According to DFT-r2SCAN, the nitrogen-hydrogen pair (N_i–H_i) in GaN has an association energy (H_i¹⁺ + N_i¹⁺ ⇌ (H_i-N_i)²⁺, > 0 is attractive) of -0.08 eV, an association energy (H_i¹⁺ + N_i⁰ ⇌ (H_i-N_i)¹⁺, > 0 is attractive) of 1.78 eV and an association energy (H_i¹⁺ + N_i¹⁻ ⇌ (H_i-N_i)⁰, > 0 is attractive) of 2.62 eV.
At the EAM (force field) level, AuMoZr2 in Fm-3m shows a V/N of 20.4 Å^3/atom.
According to r²SCAN+rVV10, F21H24N6RhZn6 in R-3 has a formation energy per atom of -1.54 eV atom⁻¹.
At the DFT-r2SCAN level, CaCuF6 in R-3m shows a R at λ = 450 nm of 25 %, a R at λ = 550 nm of 22 %, a R at λ = 633 nm of 15 % and a R at λ = 650 nm of 15 %.
At the DFT-r2SCAN level, Ba3Ga2Pt4 in C2/m shows a mean ε2 over 800–2500 nm (interband only, no Drude term) of 26.
At the DFT-r2SCAN level, Cs3F5 in Fdd2 shows a shortest F–F bond length of 2.00 Å and a shortest Cs–F bond length of 2.95 Å.
According to DFT-PBEsol, HfRuRhIn in P-43m (+3% biaxial strain in the (111) plane) has a strain-induced change in total energy of 32.63 meV atom⁻¹ and an avg. in-plane stress (+ = tension) of 10.37 GPa.
According to DFT-r2SCAN, LaYbZn2 in Fm-3m has a Fermi-level DOS including spin-orbit effects of 1.27 per eV per atom.
According to WC, A-Ce2O3 has a magnetic moment of 0.40 Bohr magnetons per atom.
At the DFT-HSE06 level, orthorhombic perovskite O3SnSr in Pnma shows a theoretical band-gap energy of 3.54 eV. In experiments on it, the optical gap is 3.88 eV (orthorhombic, powder, UV-Vis reflectance).
At the DFT-r2SCAN level, HKS in P21/m shows a rigidity modulus of 7.5 GPa, an E-modulus of 19.4 GPa, a Poisson's coefficient ν of 0.30, a D_calc of 1.73 g/cm3, an inverse volume compressibility of 15.7 GPa and a Ranganathan–Ostoja-Starzewski anisotropy index of 2.8. In experiments on HKS (trigonal, R-3m), the density is 1.7 g/cm³.
According to DFT-r2SCAN, Zr4Ni2In5 in P2/m has a V/N of 20.3 Å^3/atom.
According to DFT-r2SCAN, ordered CdSe0.5Te0.5 in I-42d (under 2 GPa) has a min. optical phonon freq. at Γ (imag. as negative) of 32.84 cm-1.
At the RPA@r²SCAN level, Cu2InNi2Pd in P3m1 (remark: doubtful: it includes the strain energy of another functional's geometry) shows a formation energy per atom of -0.07 eV atom⁻¹.
At the BEEF-vdW level, GeK2SeTe in P21/m shows a hole effective mass mh* harmonically averaged over directions of 0.636 m_0.
According to DFT-HSE06, CrMgO12P3Ti in R3c has a largest unsigned sphere-projected magnetic moment among chromium sites of 2.41 μ_B.
At the r²SCAN + SOC level, CaGe2Pt in Immm (remark: The undoped crystal's own electrons and holes change the coefficient by 10 μV/K or more up to 10²¹ per cm³ at 300 K, up to 10²¹ at 600 K and up to 10²¹ at 900 K, and the second set's often at heavier doping and lower temperature too. Those values, of which some even have their sign reversed, hang on the overlap, and on giving electrons and holes the same relaxation time. HSE06 gives these bands no gap) shows an electrical conductivity per relaxation time σ/τ of the undoped material at 300 K of 250 ×10¹⁸ per Ω m s, an electrical conductivity per relaxation time σ/τ of the undoped material at 600 K of 240 ×10¹⁸ per Ω m s and an electrical conductivity per relaxation time σ/τ of the undoped material at 900 K of 240 ×10¹⁸ per Ω m s.
At the PBEsol + SOC level, Mo2V2W in R-3m shows an electron-phonon coupling parameter λep of 0.25, a proportion of the total e-ph coupling strength λ carried by the three lowest-lying branches of 22 %, a superconducting Tc of 0.00 K, a Tc (anisotropic) of 0.00 K, an electronic specific heat coefficient γ including electron-phonon enhancement of 8.5 mJ/(K² mol of formula units) and a N(EF) for both spins of 0.58 per eV per atom.
At the DFT-r2SCAN level, B4Mo2Ti3W in Amm2 shows a mean atoms-in-molecules (AIM) basin volume for Ti of 9.3 Å³, a mean atoms-in-molecules (AIM) basin volume for W of 15.0 Å³, a mean atoms-in-molecules (AIM) basin volume for Mo of 14.7 Å³ and a mean atoms-in-molecules (AIM) basin volume for B of 10.2 Å³.
At the DFT-HSE06 level, Ba2O4Pt in Pbam shows a min. optical phonon freq. at Γ (imag. as negative) of 54.56 cm-1.
At the DFT-r2SCAN level, YTaO4 in P21/c shows a ΔE_hull of 83 meV atom⁻¹, an E_coh per atom of 7.39 eV atom⁻¹, a D_calc of 7.06 g/cm3 and a ΔHf (incl. SOC) of -3.478 eV atom⁻¹. When YTaO4 (M' monoclinic, P2/c) is measured, the formation enthalpy is -2067 kJ/mol (powder, 298 K, oxide melt solution calorimetry with literature oxide enthalpies). When YTaO4 (phase not stated) is measured, the density is 7.5 g/cm³ (Nb-activated phosphor).
According to r²SCAN+rVV10, C14H17NO3S in P21 has a Vzz(N) of 2.34 ×10²¹ V/m², a ηQ(N) of 0.09, a magnitude of the N quadrupole coupling constant of 1.16 MHz, a maximum nitrogen nuclear quadrupole resonance (NQR) frequency of 0.893 MHz, a Vzz(S) of 1.57 ×10²¹ V/m² and a ηQ(S) of 0.49.
According to HSE06 + SOC, negative charge carriers (e⁻) in HfSe6Zr2 in P-3m1 has an absolute Seebeck coefficient S(T = 300 K) at doping level N = 1e+18 cm⁻³ of -568 μV/K, an absolute Seebeck coefficient S(T = 300 K) at doping level N = 1e+19 cm⁻³ of -371 μV/K, an absolute Seebeck coefficient S(T = 300 K) at doping level N = 1e+20 cm⁻³ of -182 μV/K and an absolute Seebeck coefficient S(T = 300 K) at doping level N = 1e+21 cm⁻³ of -58 μV/K.
According to DFT-r2SCAN, B2CrMo in I41md has a Vzz(Mo) of -1.55 ×10²¹ V/m², a ηQ(Mo) of 0.63, a magnitude of the Mo quadrupole coupling constant of 0.826 MHz, a maximum molybdenum nuclear quadrupole resonance (NQR) frequency of 0.233 MHz, a Vzz(Cr) of 1.12 ×10²¹ V/m² and a ηQ(Cr) of 0.13.
At the r²SCAN+rVV10 level, P4mm BaTiO3(110) on I-42d CuInSe2(110) shows a separation work of 1.05 J m⁻², a closest atomic contact across the interface of 2.25 Å and an interface dipole Δ of -1.30 eV.
At the DFT-r2SCAN level, In5Pu in Cmmm shows a rigidity modulus of 17 GPa and an E-modulus of 46 GPa.
At the TASK level, FLiMg2N3Ta in Amm2 shows a theoretical smallest vertical gap minus fundamental gap at the TASK level of 0.72 eV.
At the DFT-r2SCAN level, CaCuSe3Y in P21/m shows a rigidity modulus of 24.9 GPa, an E-modulus of 64.6 GPa, a Poisson's coefficient ν of 0.30, a D_calc of 4.95 g/cm3, an inverse volume compressibility of 52.9 GPa and a Ranganathan–Ostoja-Starzewski anisotropy index of 1.6.
At the r²SCAN+rVV10 and r²SCAN level, CsDyS4Si in P212121 shows an αe of 4.33, an electron polaron binding energy Ep of 113 meV and a mean longitudinal optical phonon energy of 25 meV.
According to r²SCAN+rVV10, a Zr3Te (110)/BiGaO3 (001) stack (remark: this method failed a lab check: work of separation) has a separation work of 3.32 J m⁻².
At the DFT-PBEsol level, AuIr4Lu in F-43m (remark: without LO-TO splitting) shows a maximum zone-center phonon frequency (no LO-TO splitting) of 263 cm-1.
At the rVV10 level, Se3TeTiZr in P3m1 shows a V/N of 25.7 Å^3/atom.